DFT results

With DFT (r2SCAN), we obtain for Bi2O2(SO3) (P1) (remark: signs depend on the cell's orientation) a second-harmonic coefficient (d11) of 9.05 pm/V, a second-harmonic coefficient (d22) of -6.94 pm/V, a second-harmonic coefficient (d31) of -3.00 pm/V, a second-harmonic coefficient (d12) of 2.44 pm/V, a second-harmonic coefficient (d23) of 1.34 pm/V and a second-harmonic coefficient (d13) of 1.28 pm/V. Calculations on La1 P1 Pt2 Sn1 (Cmme) with DFT (r2SCAN) yield a lattice constant a of 6.377 Å, a lattice constant b of 6.381 Å and a lattice constant c of 10.06 Å. With DFT (r2SCAN), we obtain for Ti4 Zn3 (P6/mmm) a states at the Fermi level per eV per atom of its element (Ti 3d) of 1.21 and a states at the Fermi level per eV per atom of its element (Zn 3d) of 0.018. Calculations on a-Zn26.5Ge10.2W4.1O59.2 with r2SCAN+rVV10 (remark: a learned potential made the glass) yield an electronic dielectric constant of 3.67 and a static dielectric constant of 11.8. Calculations on B2 Be1 C2 (Pmmn) with DFT (r2SCAN) yield a hole mass (along a) of 0.46 m_e, a hole mass (along c) of 0.52 m_e and a hole mass (along b) of 44 m_e. With DFT (LDA), we obtain for 3R-MoS2 (R3m) (+1% uniaxial strain along [1-100]) a volume of 16.9 Å³/atom. Experimentally, unstrained MoS2 (R3m) has a volume of 17.61 Å³/atom (diffraction). Calculations on Si substituting for P (SiP) (site 1 of 3) in As1 In7 N3 P3 (Cm) (on 1 of 6 sublattice sites) with hybrid DFT (HSE06) (remark: doubtful: it includes the strain energy of another functional's geometry) yield a substitution energy of 1.93 eV. With r2SCAN + spin-orbit coupling, we obtain for electrons in the conduction band of Au1 Ca2 N1 (Cmcm) (remark: The undoped crystal's own electrons and holes change the coefficient by 10 μV/K or more up to 10²⁰ per cm³ at 300 K, up to 10²⁰ at 600 K and up to 10²¹ at 900 K, and the second set's often at heavier doping and lower temperature too. Those values, of which some even have their sign reversed, hang on the overlap, and on giving electrons and holes the same relaxation time. r2SCAN can close a real gap. HSE06 gives these bands no gap) a Seebeck coefficient at 300 K (doping 1e+18 per cm³) of 22 μV/K, a Seebeck coefficient at 300 K (doping 1e+19 per cm³) of 19 μV/K, a Seebeck coefficient at 300 K (doping 1e+20 per cm³) of -20 μV/K and a Seebeck coefficient at 300 K (doping 1e+21 per cm³) of -21 μV/K. Calculations on LaTiTaO6 (P312) with QSGW with the vertex yield a band gap by QSGW with the vertex of 6.19 eV and a least direct gap by QSGW with the vertex of 6.27 eV. With DFT (r2SCAN), we obtain for the 121Sb Mössbauer resonance in Ca1 La1 Ni2 Sb2 (P6_3/mmc) an isomer shift against InSb (Sb) of 2.07 mm/s, a quadrupole coupling (Sb) of 1.40 mm/s, a field gradient Vzz (Sb) of -3.20 ×10²¹ V/m² and a field gradient's asymmetry (Sb) of 0.00. Calculations on a small electron polaron in F6 S1 (C2/m) with r2SCAN+rVV10 yield a trapping energy of 1.73 eV, a level below conduction band of 3.77 eV, a distortion energy of 2.04 eV and a hopping barrier of 0.94 eV. Calculations on Cl4 F2 K2 Pa1 (C2/m) with r2SCAN+rVV10 yield a formation energy of -2.81 eV/atom. With DFT (r2SCAN), we obtain for Li1 O4 Sc1 Si1 (Pnma) an electron Frohlich coupling of 5.51 and a mean longitudinal polar phonon of 81 meV. Calculations on elpasolite Cs2NaYCl6 with r2SCAN+rVV10 yield a volume of 30.1 Å³/atom. In the lab, Cs2NaYCl6 (Fm-3m) shows a volume of 30.97 Å³/atom (diffraction). Calculations on NaP (P212121) with DFT (r2SCAN) yield a refractive indices for light polarised (along a) of 3.005, a refractive indices for light polarised (along b) of 2.453 and a refractive indices for light polarised (along c) of 2.439. With mBEEF, we obtain for Mo1 Nb2 V3 (R-3m) (-1% (0001) biaxial strain) (remark: doubtful: the average over energy may be far from the value at the Fermi level itself, and can even change the other way) a density of states within about 0.2 eV of the Fermi level of 0.749 states/eV per atom. Calculations on Ba2CuO2Br (R-3m) with hybrid DFT (HSE06) yield an electronic permittivity of 3.39, a refractive index of 1.84, a birefringence of 0.059, a reflectance below the gap of 0.088 and an electronic polarisability of 16.3 Å³ per formula unit. Calculations on Al6 B1 Ta10 (P-31m) with r2SCAN, with independent particles yield a film's extinction coefficient k at 365 nm of 2.58 and a film's refractive index n at 365 nm of 2.50. Calculations on La6CoIrIn2 (I4/mmm) with DFT (r2SCAN) yield a nearest neighbours (La–Co) of 2.54 Å, a nearest neighbours (La–Ir) of 2.77 Å and a nearest neighbours (La–In) of 3.78 Å. Calculations on KAl11O16F2 (R-3m) with DFT (r2SCAN) yield a formation energy of -3.29 eV/atom. With r2SCAN+rVV10, we obtain for Cl4 Na1 U1 (C2/m) a net magnetic moment of 0.50 μB/atom. With DFT (r2SCAN), we obtain for Ba3 Na1 O6 Sb1 (R-3c) a rms displacement at 298 K (Na, c) of 0.085 Å, a rms displacement at 298 K (Na, perpendicular to c) of 0.113 Å, a rms displacement at 298 K (Ba, c) of 0.083 Å, a rms displacement at 298 K (Ba, perpendicular to c) of 0.082 Å, a rms displacement at 298 K (Sb, c) of 0.062 Å and a rms displacement at 298 K (Sb, perpendicular to c) of 0.062 Å. Calculations on O4 Sc1 V1 (P2/c) with DFT (r2SCAN) yield a computed band gap of 2.22 eV. In the lab, O4 Sc1 V1 (I41/amd) shows an optical gap of 3.49 eV (77 K, lowest band of the luminescence excitation spectrum). With DFT (r2SCAN), we obtain for Cr3CoN (Cmcm) a volume of 11.0 Å³/atom.